Computed values

* ZrVSi (#129): MACE-MPA-0 (machine-learned potential) V/N 17 Å3/atom; vs experiment: volume 16.41 Å³/atom (diffraction)